[r2SCAN+D3(BJ)] C12H14N4O6Zn in P-1: average electron effective mass = 1.77 m_0
[HSE06 hybrid DFT] double perovskite TiZnGd2O6: calculated band gap = 4.81 eV; vs observed: band gap 3.8 eV (powder, diffuse reflectance)
[r2SCAN+rVV10] Fr2CuCrS4 in Fddd: net magnetization = 0.12 μ_B/atom
[r2SCAN meta-GGA] Al2Fe3Nb3 in R-3m: maximum local moment m_max = 2.46 μ_B, μ0M = 0.00 T, Fermi-level spin polarization magnitude = 0.00 %, energy by which FM order is favored over the best competing order = -58 meV per magnetic atom